- TaMoN (P4/nmm): r²SCAN volume per atom 12.3 A^3/atom [measured: volume = 12.34 Å³/atom (diffraction)]
- KTlCuCl$_3$ (Cmcm): r²SCAN+rVV10 electron effective mass along the c axis 0.42 m0, electron mass parallel to the a-axis 0.46 m0, electron effective mass along [010] 0.79 m0
- FeTaO4 (P2/c): r²SCAN+U bulk modulus B 211 GPa
- WFeRhPt (I-4m2): r²SCAN bare intraband plasma frequency ħω_p 4.92 eV, smallest principal value of unscreened ħω_p 4.83 eV, fraction of incident sunlight absorbed by an opaque specimen 41 %, fraction of daylight transmitted by a 10-nm-thick film 13 %, width of the photon-energy range with hyperbolic dispersion 0.00 eV, average interband ε₂ between 800 and 2500 nm 30
- HfGeO4 (Pmmn), on the lattice of HfTiO4: GGA-PBEsol theoretical E$_g$ (direct) 1.082 eV
- pyrite-type CdS2 (Pa-3), O on S's site, in the growth that favours it most: r²SCAN with HSE06 band edges (remark: further charges may be stable) energy of formation for net charge 0 with the electron chemical potential at the VBM 1.50 eV, energy of formation for net charge -2 with the electron chemical potential at the VBM 3.78 eV
- CsRbHgTe (P$\bar{4}$3m): PET-OMAD-S (machine-learned potential) volume per atom 40.2 A^3/atom
- Hf$_2$Ge (I4/mcm): r²SCAN median phonon energy weighted by contribution to the resistivity at 77 K 13 meV
- K$_4$GeSe$_4$ (P$\bar{4}$3n), K vacancy (VK), Wyckoff 8e, x = 0.15, y = 0.15, z = 0.15: r²SCAN+rVV10 with HSE06 band edges (remark: further charges may be stable) number of unpaired electrons in the 0 charge state 1, number of unpaired electrons in the -1 charge state 0.00
- ordered Hf$_{0.75}$Zr$_{0.25}$O$_2$ (Pmmm): GGA-PBEsol volume per atom 10.6 A^3/atom
- Ruddlesden-Popper Ba$_2$ZrO$_4$ (I4/mmm): r²SCAN per-axis rms displacement of Ba atoms from equilibrium at 298 K 0.087 Å, per-axis rms displacement of Zr atoms from equilibrium at 298 K 0.061 Å, per-axis rms displacement of O atoms from equilibrium at 298 K 0.109 Å
- SbAsS$_3$ (Pnma): r²SCAN+SOC S$_{undoped}$(900 K) -446 μV/K
- MnSe (manganese selenide) (P$\bar{3}$m1), (0001)-plane biaxial strain: -2%: HSE06+BSE E$_b$ (lowest direct exciton) 0.412 eV, reflectance R at λ = 589 nm 20.40 %, index of refraction n for 589 nm light 2.647 [measured: unstrained MnSe (Fm-3m): refractive index = 3.12 (at 589 nm)]
- P-6c2 BaTiSi3O9(0001) on R3m MoS2(0001): r²SCAN+rVV10 with HSE06 band edges VBO (BaTiSi$_3$O$_9$ relative to MoS$_2$) -2.28 eV, CBO (BaTiSi$_3$O$_9$ relative to MoS$_2$) 1.37 eV
- Rb$_6$Cl$_5$F (C2/m): r²SCAN+rVV10 effective mass of holes in the [10$\bar{1}$] direction 4.5 m0, hole effective mass along b 5.8 m0, effective mass of holes in the [101] direction 6.6 m0
- ordered HgTe$_{0.75}$S$_{0.25}$ (R3m): HSE theoretical electronic band gap E$_g$ with SOC included 0.00 eV
- LiTlZrF$_6$ (P312), (0001)-plane biaxial strain: -3%: HSE theoretical E$_g$ 6.59 eV
- NbO (niobium monoxide) (Pm$\bar{3}$m), at a temperature of 600 K: r²SCAN cubic anharmonic force as a percentage of the harmonic force at classical thermal displacements 20, percentage contribution of four-phonon processes to the scattering of heat-carrying phonons 25, percentage of κ$_{lat}$ carried by phonon coherences 2
- C$_6$H$_{22}$Br$_4$N$_2$Sn (P$\bar{1}$): HSE06+D3(BJ) volume per atom 11.3 A^3/atom
- Ca$_2$Cu$_3$Ga$_4$Si (P$\bar{4}$m2): r²SCAN V$_{zz}$(Ca) 1.59 ×10²¹ V/m², asymmetry parameter η of the Ca EFG tensor 0.58, absolute value of the nuclear quadrupole coupling constant of calcium 1.57 MHz, highest nuclear quadrupole resonance frequency of calcium 0.324 MHz, V$_{zz}$(Si) -1.96 ×10²¹ V/m², asymmetry parameter η of the Si EFG tensor 0.00
- SrIn$_5$ (P6/mmm): r²SCAN (remark: metallic, and in good metals electrons carry most of the heat) κ$_e$ (Wiedemann–Franz, 300 K) 19 W/m-K, bulk/shear modulus ratio 2.76, speed of longitudinal sound waves 2.89 km s⁻¹, S-wave velocity V$_S$ 1.43 km s⁻¹, average sound velocity 1.61 km s⁻¹, characteristic Debye temperature Θ 158 K, minimum lattice thermal conductivity 0.35 W/m-K
- NdPt$_2$B (P6$_2$22), (10$\bar{1}$0) surface plane, top layer 2 Pt, then NdB: r²SCAN workfunction 4.20 eV
- Cs2SnI2Cl4 (I4/mmm): r²SCAN+rVV10 nearest-neighbour bond length d(Sn–Cl) 2.47 Å, nearest-neighbour bond length d(Sn–I) 2.82 Å, nearest-neighbour bond length d(Cs–Cl) 3.77 Å
- Y$_4$PtTe$_3$ (Cmmm): r²SCAN+rVV10 elastic tensor component C$_{11}$ 99.1 GPa, elastic tensor component C$_{12}$ 29.6 GPa, elastic tensor component C$_{13}$ 60.2 GPa, elastic tensor component C$_{22}$ 129 GPa, elastic tensor component C$_{23}$ 22.2 GPa, elastic tensor component C$_{33}$ 109 GPa
- Fe$_2$Pd$_8$As (C2/m): r²SCAN V$_{zz}$(Fe) -2.02 ×10²¹ V/m², asymmetry parameter η of the Fe EFG tensor 0.07, V$_{zz}$(As) -6.53 ×10²¹ V/m², asymmetry parameter η of the As EFG tensor 0.73, absolute value of the nuclear quadrupole coupling constant of arsenic 49.1 MHz, highest nuclear quadrupole resonance frequency of arsenic 26.6 MHz
- CuScSe$_2$ (C2/m), at a temperature of 300 K: r²SCAN phonon thermal conductivity 3.1 W/m-K, lattice thermal conductivity κ$_{pure}$ of isotopically pure material 3.1 W/m-K, κ$_{lat}$ (grain size 100 nm) 1.9 W/m-K, phonon thermal diffusivity 1.6 mm²/s, ρc_v 1.90 MJ/(m³ K), anharmonic phonon linewidth as a percentage of phonon frequency (weighted by heat capacity) 3.2
- Ti$_5$CrSb$_2$ (I4/mcm): r²SCAN modulus of the Cr atomic spin moment with SO coupling 2.07 μ_B
- single-layer MoSe$_2$ contacted by Tl(0001): r²SCAN+rVV10 unrelaxed work of separation W$_{sep}$ 0.476 J m-2, monolayer–substrate separation 3.17 Å, contact work function 3.52 eV, sheet-induced vacuum level shift 0.642 eV
- RbPbIO$_6$ (P6$_3$22): r²SCAN average on-site force constant of Rb 34 N/m, average on-site force constant of Pb 349 N/m, average on-site force constant of I 782 N/m, average on-site force constant of O 209 N/m
- Li4Cr2(HPO4)3(PO4) (P1): r²SCAN+U O 2p electron count per atom (filled states) 4.9, centroid of the occupied O 2p PDOS (E$_{VBM}$ = 0) -5.90 eV
- Ca$_3$YLu$_2$Co$_6$ (Cmmm): r²SCAN lowest ω$_{opt}$(Γ) (< 0 if imaginary) 80.04 cm^-1
- K3Ac2PuS6 (C2/m): r²SCAN+rVV10 E(VB) − E(VB−1) in the spin channel of the valence-band maximum 0.00 eV, energy separation between the spin-up and spin-down valence-band maxima 1.51 eV